Crystal & Symmetry & System & Functional & Remark & Result & observed \\
\hline
BaAg$_{2}$(CN)$_{4}$ & I4/mmm & compare: mixture & RPBE & - & volume in RPBE 23.45 Å³ per atom; formation energy in RPBE -0.008 eV per atom & - \\
B2O3 & Fdd2 & compare: structure & RPBE & - & volume in RPBE 14.31 Å³ per atom; formation energy in RPBE -2.267 eV per atom & B2O3 (P3121): volume = 9.05 Å³/atom (diffraction); B2O3 (phase not stated): formation enthalpy = -1263.6 kJ/mol (298 K) \\
TiVC2 & I41/amd & compare: mixture & RPBE & - & volume in RPBE 9.70 Å³ per atom; formation energy in RPBE -0.583 eV per atom & - \\
Lu$_{3}$In$_{3}$SiF$_{22}$ & Fm$\bar{3}$m & compare: mixture & RPBE & - & volume in RPBE 17.48 Å³ per atom; formation energy in RPBE -3.113 eV per atom & - \\
barium germanide BaGe$_{3}$ & P6$_{3}$/mmc & compare: mixture & RPBE & - & volume in RPBE 27.31 Å³ per atom; formation energy in RPBE -0.353 eV per atom & - \\
calcium iridium zinc germanide CaIr$_{4}$Zn$_{2}$Ge$_{2}$ & I4/mmm & compare: mixture & RPBE & - & volume in RPBE 16.72 Å³ per atom; formation energy in RPBE -0.384 eV per atom & - \\
potassium copper telluride K$_{4}$Cu$_{2}$Te$_{5}$ & Imm2 & compare: mixture & RPBE & - & volume in RPBE 35.58 Å³ per atom; formation energy in RPBE -0.631 eV per atom & - \\
intermetallic Li$_{3}$Pd & Fm$\bar{3}$m & compare: elements & RPBE & - & volume in RPBE 15.43 Å³ per atom; formation energy in RPBE -0.304 eV per atom & volume = 14.80 Å³/atom (diffraction) \\
tetragonal ordered Rb$_{0.2}$Li$_{0.8}$F & #141 & compare: mixture & RPBE & - & volume in RPBE 12.60 Å³ per atom; formation energy in RPBE -2.751 eV per atom & - \\
TmPd2Sb & Fm-3m & compare: mixture & RPBE & 4f levels left out & volume in RPBE 19.93 Å³ per atom; formation energy in RPBE -0.837 eV per atom & - \\
inverse perovskite lithium barium fluoride & - & compare: mixture & RPBE & - & volume in RPBE 13.98 Å³ per atom; formation energy in RPBE -3.356 eV per atom & - \\
sodium indium thorium oxide Na$_{3}$InThO$_{5}$ & Cm & compare: mixture & RPBE & - & volume in RPBE 14.81 Å³ per atom; formation energy in RPBE -2.031 eV per atom & - \\
LiO$_{3}$ (lithium ozonide) & Imm2 & compare: mixture & RPBE & - & volume in RPBE 11.42 Å³ per atom; formation energy in RPBE -0.510 eV per atom; largest moment on an atom in RPBE 0.26 μB & volume = 9.78 Å³/atom (diffraction) \\
KRhP & P4/nmm & compare: mixture & RPBE & - & volume in RPBE 28.58 Å³ per atom; formation energy in RPBE -0.620 eV per atom & - \\
Rb$_{2}$PoBr$_{6}$ & Fm$\bar{3}$m & compare: elements & RPBE & - & volume in RPBE 44.95 Å³ per atom; formation energy in RPBE -1.125 eV per atom & - \\
SrZrSe$_{3}$ (strontium zirconium selenide) & Pnma & compare: elements & RPBE & - & volume in RPBE 27.57 Å³ per atom; formation energy in RPBE -1.538 eV per atom & - \\